First-principles data

[r2SCAN+U] pseudobrookite-type CoTi2O5 (remark: without scattering by spins): κph,a (300 K, r2SCAN+U BTE) = 9.31 W/mK, b-axis lattice thermal conductivity κl at T = 300 K from Boltzmann transport theory at the r²SCAN+U level = 8.50 W/mK, lattice thermal conductivity along the c axis at 300 K (BTE, r2SCAN+U) = 8.32 W/mK, r2SCAN+U Boltzmann-transport lattice thermal conductivity κl along the highest-κ direction at 300 K = 9.31 W/mK, r2SCAN+U BTE mean phonon thermal conductivity at 300 K neglecting phonon-isotope scattering = 8.73 W/mK; vs experiment: thermal conductivity = 3.045 W/(m K) (polycrystal, 295 K, transient plane source)
[DFT (PBEsol)] CsYbI3 (Pnma): cell volume per atom = 43.4 Å³ per atom
[r2SCAN meta-GGA] cubic zinc cadmium selenide ZnCd3Se4 (P-43m, no. 215): maximum zone-centre vibrational frequency of the computational cell = 212.7 cm^-1
[r2SCAN meta-GGA] tetragonal aluminum nitride AlN (P4_2/mnm, no. 136), at T = 300 K: ω at 50% κph accumulation = 161 cm^-1, ω at 90% κph accumulation = 352 cm^-1
[r2SCAN with HSE06 band edges] tetragonal Ag2 Be1 S4 Si1 (I-4, no. 82), Al atom occupying a Si lattice site (Al(Si)), in the growth environment that most promotes this defect: defect formation energy E^f for a mid-gap Fermi level = -0.15 eV
[r2SCAN meta-GGA] monoclinic La2 Mn2 N1 Si2 (C2/m, no. 12): density = 5.79 g/cm³, decomposition energy ΔEd (compound minus competing phases) = 35 meV per atom, atomization energy per atom = 4.92 eV/atom, N(EF) = 0.28 per eV per atom
[r2SCAN+rVV10] SiTe (R-3m): calculated energy gap = 0.00 eV; vs experiment: SiTe (amorphous): optical gap = 1.24 eV (mobility edge to mobility edge transition, pump-probe reflectivity)
[r2SCAN+rVV10] tetragonal Po1 Se4 Sr5 (I4/m, no. 87): cell volume per atom = 32.2 Å³ per atom